{"formula": "wolframite nickel(II) tungstate", "case": "(100) in-plane biaxial strain of -1.5%", "xc": "HSE06 hybrid DFT", "remark": "not the ground state", "largest spin moment on one atom [μB]": 1.752, "energy relative to the unstrained cell [meV/atom]": 4.588, "mean in-plane stress, positive in tension [GPa]": -4.530, "experiment": "NiWO4 (P2/c): ordered moment = 2.25 μB (for Ni, by neutron diffraction, on a single crystal)"}